Computed values

Al₂CrIr in Fm-3m | r²SCAN | unit-cell edge length a 6.036 Å
1T-platinum disulfide, Co incorporated on the Pt sublattice, substitution level 1/9 | r2SCAN+rVV10 | unit-cell edge length a 3.539 Å | lattice parameter c 4.949 Å | average distance from the dopant site to its 6 nearest neighbors 2.281 Å | per-atom volume change ΔV/V0 -5.463 %
AuTeI in P21/c | revPBE+D3 | unit-cell edge length a 6.764 Å | b lattice parameter 7.348 Å | lattice parameter c 7.483 Å | unit-cell angle β 104.90 deg; vs measured: a = 7.313, b = 7.624, c = 7.255 Å (crystal structure determination, on the paper's own axes)
Na6Si3OS8 in P21/c | r2SCAN+D4 | unit-cell edge length a 6.755 Å | b lattice parameter 14.256 Å | lattice parameter c 17.381 Å | unit-cell angle β 112.40 deg
CdO in Pm-3m, at 3 GPa | r²SCAN | unit-cell edge length a 2.882 Å | mass per unit volume 8.910 g/cc | ⟨dNN⟩ 2.496 Å | minimum first-shell distance around Cd 2.496 Å | largest Cd–ligand distance in the first coordination shell 2.496 Å | volumetric strain -1.862 %; vs measured: CdO (cubic, Fm-3m) at ambient pressure: density = 8150 kg/m³, or 8.15 g/cm³ (298 K)
ordered Mg₀.₂₅Cd₀.₅Hg₀.₂₅Te, (11-20)-oriented film, slab thickness of about 9 Å | PBEsol | unit-cell edge length a 7.948 Å | b lattice parameter 15.17 Å | ⟨dNN⟩ 2.758 Å | thickness t measured between outermost atomic centres 7.457 Å
In₂Na₂S₆Si in Cc | r2SCAN+D4 | unit-cell edge length a 12.066 Å | b lattice parameter 7.790 Å | lattice parameter c 12.245 Å | unit-cell angle β 108.63 deg
C7H3F2N in P21/m, at 6 GPa | HSE06+D3 | unit-cell edge length a 3.400 Å | b lattice parameter 7.245 Å | lattice parameter c 9.605 Å | mass per unit volume 1.953 g/cc | ⟨dNN⟩ 1.192 Å | minimum first-shell distance around H 1.074 Å
BaNbO₆ScSr in R3 | r²SCAN | unit-cell edge length a 5.781 Å | lattice parameter c 14.13 Å | mass per unit volume 5.590 g/cc | ⟨dNN⟩ 2.148 Å
AlGaO₃ in R-3 | r²SCAN | unit-cell edge length a 4.874 Å | lattice parameter c 13.26 Å | mass per unit volume 5.287 g/cc | ⟨dNN⟩ 1.879 Å
zinc metatitanate in R-3 | r²SCAN | unit-cell edge length a 5.083 Å | lattice parameter c 28.06 Å | mass per unit volume 5.118 g/cc | ⟨dNN⟩ 1.893 Å
Fe3O4 in Amm2, Al substituting for Fe (site 1 of 2), 1 in 18 | r²SCAN | unit-cell edge length a 9.835 Å | b lattice parameter 2.773 Å | lattice parameter c 9.811 Å | average distance from the dopant site to its 6 nearest neighbors 2.007 Å | per-atom volume change ΔV/V0 -0.555 %
C₇Ge₈Si in P3m1, ε_biax = -0.8% in the (0001) plane | r2SCAN+rVV10 | unit-cell edge length a 2.899 Å | lattice parameter c 29.52 Å | mass per unit volume 5.357 g/cc | ⟨dNN⟩ 1.889 Å | minimum first-shell distance around C 1.579 Å | largest C–ligand distance in the first coordination shell 1.980 Å
ordered InAs₀.₇₅Sb₀.₂₅ in P-4m2, Sn incorporated on the As sublattice (site 2 of 2), substitution level 1/12 | r²SCAN | unit-cell edge length a 4.438 Å | lattice parameter c 12.45 Å | average distance from the dopant site to its 4 nearest neighbors 2.780 Å | per-atom volume change ΔV/V0 1.399 %
As₄Ga₃In₃P₂ in P1, Se incorporated on the As sublattice (site 3 of 4), substitution level 1/8 | r²SCAN | unit-cell edge length a 4.143 Å | b lattice parameter 7.181 Å | lattice parameter c 10.93 Å | average distance from the dopant site to its 4 nearest neighbors 2.686 Å | per-atom volume change ΔV/V0 1.660 %
wurtzite-stannite copper cadmium germanium sulfide, under uniaxial strain of +0.8% in the [001] direction | HSE06 | unit-cell edge length a 7.719 Å | b lattice parameter 6.565 Å | lattice parameter c 6.368 Å | mass per unit volume 4.532 g/cc | ⟨dNN⟩ 2.292 Å | minimum first-shell distance around S 2.229 Å; vs measured: Cu2CdGeS4 (Pmn21): a = 7.692, b = 6.555, c = 6.299 Å (diffraction, on the paper's own axes); unstrained Cu2CdGeS4 (orthorhombic, Pmn21): density = 4.6067 g/cm³ (from X-ray cell)
Mg2CuAs2O8 in P-1 | PBEsol | unit-cell edge length a 5.084 Å | b lattice parameter 5.342 Å | lattice parameter c 6.656 Å | mass per unit volume 4.135 g/cc | ⟨dNN⟩ 1.766 Å
Zn3InAlSe6 in R3, +1.5% biaxial strain in the (0001) plane | HSE06 | unit-cell edge length a 7.080 Å | lattice parameter c 19.53 Å | mass per unit volume 4.771 g/cc | ⟨dNN⟩ 2.439 Å | minimum first-shell distance around Zn 2.406 Å | largest Zn–ligand distance in the first coordination shell 2.565 Å
AuNb₇ in P4/mmm, at 8 gigapascals | r²SCAN | unit-cell edge length a 6.429 Å | lattice parameter c 3.328 Å | mass per unit volume 10.23 g/cc | ⟨dNN⟩ 2.797 Å | minimum first-shell distance around Au 2.857 Å | largest Au–ligand distance in the first coordination shell 3.328 Å
HgPb₄Te₅ in I4/mmm | r²SCAN | unit-cell edge length a 4.584 Å | lattice parameter c 32.10 Å | mass per unit volume 8.211 g/cc | ⟨dNN⟩ 3.157 Å | minimum first-shell distance around Pb 3.141 Å | largest Pb–ligand distance in the first coordination shell 3.316 Å
Al₂Co₂IrRhTi₂ in P-4m2 | r²SCAN | unit-cell edge length a 4.227 Å | lattice parameter c 5.992 Å | mass per unit volume 8.726 g/cc | ⟨dNN⟩ 2.589 Å
ordered Mg₀.₂₅Cd₀.₂₅Hg₀.₅Se in Pmm2 | r²SCAN | unit-cell edge length a 4.341 Å | b lattice parameter 8.671 Å | lattice parameter c 6.068 Å | mass per unit volume 6.206 g/cc | ⟨dNN⟩ 2.621 Å
CoGe₄PdPt₆ in Pm | PBEsol | unit-cell edge length a 5.839 Å | b lattice parameter 3.953 Å | lattice parameter c 7.657 Å | mass per unit volume 15.28 g/cc | ⟨dNN⟩ 2.461 Å | lattice angle β of the conventional cell 90.71 deg
MgPb4Se4Te in I4mm | r²SCAN | unit-cell edge length a 4.388 Å | lattice parameter c 30.46 Å | mass per unit volume 7.340 g/cc | ⟨dNN⟩ 2.874 Å